Crystal	Symmetry	Case	Method	Remark	Result	experiment
Sr3CaO4	Pm-3m	-	LDA (VWN)	-	theoretical smallest direct gap 3.164 eV	-
monoclinic Li₂ThGeSe₄	#10	-	r²SCAN	-	energy of formation -1.3 eV/atom	-
trigonal Hf₃Ta₂S₅Se₅	#156	I replacing S (I_S) (site 1 of 5), 1 in 15	HSE06+D3(BJ)	-	substitution energy 0.4 eV	-
hexagonal lanthanum rhodium silicide (LaRh₆Si₄)	#187	-	r²SCAN	-	plasma energy (a) 3.2 eV; plasma energy (c) 3.8 eV	-
ZrSiTe	P4/nmm	-	HSE06 with spin–orbit coupling	-	undoped conductivity over relaxation time (300 K) 240 ×10¹⁸ per Ω m s; undoped conductivity over relaxation time (600 K) 240 ×10¹⁸ per Ω m s; undoped conductivity over relaxation time (900 K) 240 ×10¹⁸ per Ω m s	-
P6₃22 Ni₃N(10-11) deposited on F-43m AlSb(110)	-	-	r2SCAN+rVV10	-	shortest distance across 2.34 Å; interface dipole 0.11 eV	-
NiCrN2	I-42d	-	r²SCAN	-	absorption of a small sphere in water (400 to 700 nm) 16 μm²/μm³; absorption of a small sphere in water (700 to 1350 nm) 6.2 μm²/μm³	-
tetragonal Mn-Co-Rh-Al compound MnCoRh₂Al₄	#107	-	GGA-PBEsol	-	density of states within about 0.4 eV of the Fermi level 0.481 states/eV per atom; spin polarisation near the Fermi level -33.30 %; largest spin moment on one atom 1.805 μB; energy of mixing from MnCo3Al4 and MnRh3Al4 in the P4/mmm structure 16.74 meV/atom	-
monoclinic C₁₀H₈Br₂CuN₂	#15	-	r2SCAN+rVV10	-	volume 11 Å³/atom	volume = 11.72 Å³/atom (120 K, diffraction)
AgC4N3	Ima2	-	HSE	-	theoretical band gap 4.7 eV	-
monoclinic bismuth oxide (Bi₂O₃)	#14	N replacing O (N_O), site 4e at 0.22 0.05 0.34, in the growth that favours it most	r2SCAN with HSE06 band edges	further charges may be stable	formation energy with Fermi level at valence band top (charge +3) -0.01 eV; formation energy with Fermi level at valence band top (charge +2) 1.24 eV; formation energy with Fermi level at valence band top (charge +1) 2.32 eV; formation energy with Fermi level at valence band top (charge 0) 3.58 eV; formation energy with Fermi level at valence band top (charge -1) 4.27 eV	-
orthorhombic Sc₃Mg₆ReAu₈Sn₉(100) surface	#44	-	RPBE	-	adsorption energy of H by RPBE -0.11 eV; adsorption energy of S by RPBE -0.89 eV; adsorption energy of H less that of S by RPBE 0.77 eV	-